Calculated properties

| formula | symmetry | case | functional | remark | result | expt. |
|---|---|---|---|---|---|---|
| defect chalcopyrite HgAl2Te4 | - | - | r2SCAN with spin–orbit coupling | - | undoped Seebeck coefficient (a, 600 K) -592 μV/K; undoped Seebeck coefficient (a, 900 K) -471 μV/K; undoped Seebeck coefficient (c, 600 K) -390 μV/K; undoped Seebeck coefficient (c, 900 K) -179 μV/K | - |
| Heusler Co2MnGa | Fm-3m | +1.6% uniaxial strain along [110], other dimensions held | MACE-MPA-0 (machine-learned potential) | - | lowest optical phonon at the zone centre (negative if imaginary) 195.3 cm⁻¹ | - |
| B2 IrAl | Pm-3m | at 600 K | DFT-r2SCAN | metallic, and in good metals electrons carry most of the heat; by r2SCAN, their part is 230 W/(m K) at 300 K; the lattice part leaves out scattering by electrons, so may be too high | lattice thermal conductivity 18 W/(m K); isotopically pure lattice thermal conductivity 18 W/(m K); lattice thermal conductivity in 100 nm grains 13 W/(m K); lattice thermal diffusivity 5.9 mm²/s; isochoric heat capacity 3.00 MJ/(m³ K); heat capacity weighted anharmonic linewidth percent of frequency 0.91 | - |
| monoclinic CoRuIr3 | C2/m | - | DFT-r2SCAN | - | plasma frequency 5.45 eV; rms Fermi velocity 4.19 ×10⁵ m/s; resistivity times mean free path 7.58 ×10⁻¹⁶ Ω m²; lowest plasma frequency 4.48 eV; highest plasma frequency 6.55 eV; resistivity times mean free path along best axis 5.61 ×10⁻¹⁶ Ω m² | - |
| rhombohedral Mn3Ga4 | R-3m | (0001) surface plane, 19.5 Å film | PET-OMat-S (machine-learned potential) | - | surface energy 1.1 J/m² | - |
| orthorhombic ZrGeTe4 | Cmc21 | on the r2SCAN+rVV10 structure | r2SCAN+rVV10 with independent particles and HSE06's gap, where absorption reaches 1 per μm | by direct transitions alone, 0.36 eV above the indirect gap | calculated optical gap 1.11 eV | optical gap = 0.5 eV (roughly, an indirect gap, at room temperature, from a Tauc plot, on bulk flakes) |
| orthorhombic MgSnP14 | Pnma | - | DFT-r2SCAN | - | field gradient Vzz (Mg) -1.23 ×10²¹ V/m²; field gradient's asymmetry (Mg) 0.61; quadrupole coupling size (Mg) 5.94 MHz; highest NQR line (Mg) 1.67 MHz; field gradient Vzz (Sn) -20.6 ×10²¹ V/m²; field gradient's asymmetry (Sn) 0.09 | - |
| α-P4S3 | Pnma | - | DFT-HSE06 | - | lattice constant a 11.234 Å; lattice constant b 9.865 Å; lattice constant c 15.893 Å | a = 10.456, b = 9.548, c = 13.625 Å (diffraction, on the paper's own axes) |
| zirconium carbide (100) [Fm-3m]/ScPtSb(110) [F-43m] | - | - | r2SCAN+rVV10 | this method failed a lab check: work of separation | work of separation 1.52 J/m² | - |
| FeTl5Cd | Ama2 | - | GAM | doubtful: it includes the strain energy of another functional's geometry | formation energy 0.5 eV per atom | - |
| orthorhombic ScCu6Al6 | Immm | - | DFT-r2SCAN | metallic, and in good metals electrons carry most of the heat | bulk over shear modulus 1.53; longitudinal sound speed 6.67 km/s; transverse sound speed 3.94 km/s; mean sound speed 4.37 km/s; Debye temperature 542 K; minimum lattice thermal conductivity 1.4 W/(m K) | - |
| orthorhombic K6H4S | Cmcm | - | r2SCAN with spin–orbit coupling | - | valence spin splitting 0.00 meV; valence spin splitting coefficient α 0.00 eV Å; conduction spin splitting 0.00 meV; conduction spin splitting coefficient α 0.00 eV Å | - |
| cubic GdBe13 | Fm-3c | (110) surface plane, top layer half a layer of GdBe, then Be | DFT-r2SCAN | - | surface energy 2.5 J/m² | - |
| lead telluride (100) [Fm-3m]/scandium nitride (100) [Fm-3m] | - | - | r2SCAN+rVV10 | - | work of separation 0.56 J/m²; shortest distance across 3.27 Å; interface dipole 0.23 eV | - |
| rhombohedral Mg12InGa6 | R-3 | - | DFT-r2SCAN | - | interband ε2 (0.5 eV) 210; interband ε2 (0.75 eV) 111; interband ε2 (1 eV) 87; interband ε2 (1.25 eV) 61; interband ε2 (1.5 eV) 47; interband ε2 (2 eV) 22 | - |
| orthorhombic Ca3In2P4 | Pnnm | - | r2SCAN with spin–orbit coupling | - | undoped Seebeck coefficient (600 K) -110 μV/K; undoped Seebeck coefficient (900 K) -140 μV/K | - |
| Sr2CaZn | Imm2 | - | DFT-r2SCAN | - | net magnetic moment 0.0 μB per atom | - |
| K-form P4N4Cl8 | - | - | r2SCAN+rVV10 | - | mean Bader charge (P) 3.37 e; mean Bader charge (N) -2.14 e; mean Bader charge (Cl) -0.61 e | - |
| orthorhombic C3H2N6O2 | P212121 | - | r2SCAN+rVV10 | - | nearest neighbours (C–H) 1.09 Å; nearest neighbours (C–N) 1.15 Å; nearest neighbours (O–N) 1.22 Å; nearest neighbours (N–N) 1.30 Å | - |
| hexagonal Mg2Ti3O8 | P63mc | Cl_O, site 6c at 0.16 0.84 0.27 | DFT-HSE06 | further charges may be stable | transition level above valence band (+1/0) 3.81 eV; transition level below conduction band (+1/0) 0.58 eV | - |
| tetragonal Na2Fe2GeO6 | P43 | - | r2SCAN+U | - | strain at the best match to sapphire(0001) that keeps its symmetry 0.30 %; smallest cell that fits sapphire(0001) within 2% 30 Å²; strain at the best simple match to Si(001) that keeps its symmetry 0.3 %; strain at the best simple match to sapphire(0001) 0.30 % | - |
| rhombohedral Tl4UPu3Te8 | R-3m | - | r2SCAN+rVV10 | - | volume 36 Å³ per atom | - |
| orthorhombic YTe2S | Cmcm | - | r2SCAN+rVV10 | - | absorption of a small sphere in water (400 to 700 nm) 28 μm²/μm³; absorption of a small sphere in water (700 to 1350 nm) 0.88 μm²/μm³ | - |
| orthorhombic ordered Sr0.5Ca1.5Ge | Pmc21 | holes | r2SCAN with spin–orbit coupling | The undoped crystal's own electrons and holes change the coefficient by 10 μV/K or more up to 10¹⁸ per cm³ at 600 K and up to 10¹⁹ at 900 K, and the second set's often at heavier doping and lower temperature too. Those values, of which some even have their sign reversed, hang on the gap, and on giving electrons and holes the same relaxation time. r2SCAN usually makes a gap too narrow. HSE06 gives these bands a gap of 0.81 eV | Seebeck coefficient at 300 K (doping 1e+18 per cm³) 502 μV/K; Seebeck coefficient at 300 K (doping 1e+19 per cm³) 306 μV/K; Seebeck coefficient at 300 K (doping 1e+20 per cm³) 134 μV/K; Seebeck coefficient at 300 K (doping 1e+21 per cm³) 48 μV/K | - |
| tetragonal Cu2PdO3 | P42/mmc | - | r2SCAN+U | - | formation energy -0.7 eV per atom | - |
| monoclinic ordered TiTa0.8Nb0.2 | C2/m | - | DFT-r2SCAN | - | volume 18 Å³ per atom | - |
| triclinic Bi3TaO7 | P-1 | - | r2SCAN+rVV10 | - | net magnetic moment 0.0 μB per atom | - |
| amorphous Hf64Si22Zr14 oxide | - | - | r2SCAN+rVV10 | a learned potential made the glass | Cahill-Pohl minimum thermal conductivity at 300 K 0.91 W/(m K); Cahill-Pohl minimum thermal conductivity at high temperature 1.0 W/(m K); longitudinal speed of sound 4.85 km/s; transverse speed of sound 2.49 km/s | - |
| Sr2RuSbO6 | P21/c | - | DFT-r2SCAN | - | bulk over shear modulus 2.81; longitudinal sound speed 6.17 km/s; transverse sound speed 3.03 km/s; mean sound speed 3.40 km/s; Debye temperature 434 K; minimum lattice thermal conductivity 1.2 W/(m K) | - |
| monoclinic HfZrFe | C2/m | - | DFT-r2SCAN | - | mean Bader charge (Hf) 0.62 e; mean Bader charge (Zr) 1.06 e; mean Bader charge (Fe) -1.67 e | - |
| hexagonal Zr6SiBi2 | P-62m | - | DFT-r2SCAN | - | plasma frequency 1.80 eV; rms Fermi velocity 3.02 ×10⁵ m/s; resistivity times mean free path 48.1 ×10⁻¹⁶ Ω m²; lowest plasma frequency 1.78 eV; highest plasma frequency 1.85 eV; resistivity times mean free path along best axis 44.4 ×10⁻¹⁶ Ω m² | - |
| LiGd4AuO8 | Cmmm | - | DFT-r2SCAN | - | nearest neighbours (Li–O) 1.95 Å; nearest neighbours (Au–O) 1.99 Å; nearest neighbours (Gd–O) 2.29 Å | - |